Q: What does PBEsol+DMFT give for Mg$_{2}$Ta$_{2}$Ti (I4/mmm)?
A: The electronic heat capacity coefficient γ is 12.975 mJ/(mol K²).

Task: estimate the PBEsol+DMFT result for RuIr$_{3}$ (I4/mmm).
Answer: electronic heat capacity coefficient γ 9.064 mJ/(mol K²)

Task: estimate the PBEsol+DMFT result for Cr2Te (Cmcm).
Answer: electronic heat capacity coefficient γ 10.134 mJ/(mol K²)

Task: estimate the PBEsol+DMFT result for Co$_{2}$Pt$_{2}$Rh$_{3}$ (Cm).
Answer: electronic heat capacity coefficient γ 65.450 mJ/(mol K²)

Q: What does PBEsol+DMFT give for Cr$_{3}$Ir$_{13}$ (Amm2)?
A: The electronic heat capacity coefficient γ is 48.93 mJ/(mol K²).

Q: What does PBEsol+DMFT give for Co$_{6}$PtNi (C2/m) (+1.2% [100] uniaxial strain)?
A: The electronic heat capacity coefficient γ is 127.68 mJ/(mol K²).

Q: What does PBEsol+DMFT give for CsCl-type CoSi (Pm$\bar{3}$m)?
A: The electronic heat capacity coefficient γ is 6.614 mJ/(mol K²).
When CoSi (P213) is measured, the Sommerfeld coefficient is 1 mJ/(mol K²) (at a low temperature, from the heat capacity, on a single crystal).

Task: estimate the PBEsol+DMFT result for a two-dimensional crystal of 2H-VSe$_{2}$ (P6$_{3}$/mmc) (1-layer-thick film).
Answer: electronic heat capacity coefficient γ 17.412 mJ/(mol K²)

Q: What does PBEsol+DMFT give for a (11$\bar{2}$0)-oriented surface of VO (R$\bar{3}$m) (5.3-Å-thick slab)?
A: The electronic heat capacity coefficient γ is 9.586 mJ/(mol K²).

Q: What does PBEsol+DMFT give for Cu$_{2}$VTeS$_{3}$ (Cm) (ε$_{biax}$ = +1.5% in the (001) plane, all other strains zero)?
A: The electronic heat capacity coefficient γ is 11.921 mJ/(mol K²).

Task: estimate the PBEsol+DMFT result for La$_{3}$LuCo$_{4}$Sn$_{2}$ (Amm2) (P = 3 GPa).
Answer: electronic heat capacity coefficient γ 31.80 mJ/(mol K²)

Q: What does PBEsol+DMFT give for TiCo$_{8}$ (I4/mmm) (-0.8% [001] uniaxial strain)?
A: The electronic heat capacity coefficient γ is 98.82 mJ/(mol K²).

Task: estimate the PBEsol+DMFT result for IrCoPbO$_{6}$ (P312).
Answer: electronic heat capacity coefficient γ 14.643 mJ/(mol K²)

Task: estimate the PBEsol+DMFT result for CaRhCoP$_{2}$ (I$\bar{4}$m2).
Answer: electronic heat capacity coefficient γ 11.650 mJ/(mol K²)

Q: What does PBEsol+DMFT give for B2 RhAl (Pm$\bar{3}$m) (under biaxial strain of -2% in the (110) plane)?
A: The electronic heat capacity coefficient γ is 1.188 mJ/(mol K²).

Task: estimate the PBEsol+DMFT result for Co$_{5}$Ge$_{3}$ (Cmmm) (ε$_{biax}$ = +2.4% in the (010) plane, all other strains zero).
Answer: electronic heat capacity coefficient γ 30.128 mJ/(mol K²)

Q: What does PBEsol+DMFT give for a (001)-oriented surface of Pt$_{5}$Ni$_{4}$ (C2/m) (7.6-Å-thick slab)?
A: The electronic heat capacity coefficient γ is 65.259 mJ/(mol K²).

Q: What does PBEsol+DMFT give for NbMoPt$_{6}$ (P4/mmm) (under biaxial strain of -1% in the (001) plane)?
A: The electronic heat capacity coefficient γ is 42.264 mJ/(mol K²).

Task: estimate the PBEsol+DMFT result for Ta$_{2}$VSiC$_{4}$ (P3m1).
Answer: electronic heat capacity coefficient γ 5.464 mJ/(mol K²)

Task: estimate the PBEsol+DMFT result for Fe3CoN4 (P-43m).
Answer: electronic heat capacity coefficient γ 13.512 mJ/(mol K²)

Task: estimate the PBEsol+DMFT result for Nd$_{2}$Co$_{2}$Al (Immm) (P = 20 GPa).
Answer: electronic heat capacity coefficient γ 12.270 mJ/(mol K²)

Q: What does PBEsol+DMFT give for Fe$_{3}$Sn (P6$_{3}$/mmc) (under biaxial strain of -0.5% in the (10$\bar{1}$0) plane)?
A: The electronic heat capacity coefficient γ is 143.92 mJ/(mol K²).

Task: estimate the PBEsol+DMFT result for the (010) surface of Ca2Fe2Ge2N (C2/m) (3.9 Å film).
Answer: electronic heat capacity coefficient γ 14.791 mJ/(mol K²)

Q: What does PBEsol+DMFT give for Ti5Cu3 (P-4m2)?
A: The electronic heat capacity coefficient γ is 42.400 mJ/(mol K²).

Q: What does PBEsol+DMFT give for Ti$_{4}$P$_{5}$ (I4/m)?
A: The electronic heat capacity coefficient γ is 8.118 mJ/(mol K²).

Task: estimate the PBEsol+DMFT result for Ti4ZnCoN2 (Amm2) (-2.4% biaxial strain in the (010) plane).
Answer: electronic heat capacity coefficient γ 15.552 mJ/(mol K²)

Q: What does PBEsol+DMFT give for InNiGe (F-43m)?
A: The electronic heat capacity coefficient γ is 2.418 mJ/(mol K²).

Task: estimate the PBEsol+DMFT result for Pt3MoSe2Te6 (P3m1).
Answer: electronic heat capacity coefficient γ 11.14 mJ/(mol K²)

Q: What does PBEsol+DMFT give for a (001)-oriented surface of CrIrCo$_{2}$ (Cmcm) (4.0-Å-thick slab)?
A: The electronic heat capacity coefficient γ is 34.376 mJ/(mol K²).

Task: estimate the PBEsol+DMFT result for a (10$\bar{1}$0)-oriented surface of Y$_{3}$Co$_{2}$ (P$\bar{3}$m1) (11.9-Å-thick slab).
Answer: electronic heat capacity coefficient γ 11.150 mJ/(mol K²)

Q: What does PBEsol+DMFT give for the (010) surface of Sc5MoN6 (C2/m) (4.7 Å film)?
A: The electronic heat capacity coefficient γ is 13.70 mJ/(mol K²).

Task: estimate the PBEsol+DMFT result for Ti$_{4}$Mo$_{3}$ (Cm) (P = 5 GPa).
Answer: electronic heat capacity coefficient γ 23.443 mJ/(mol K²)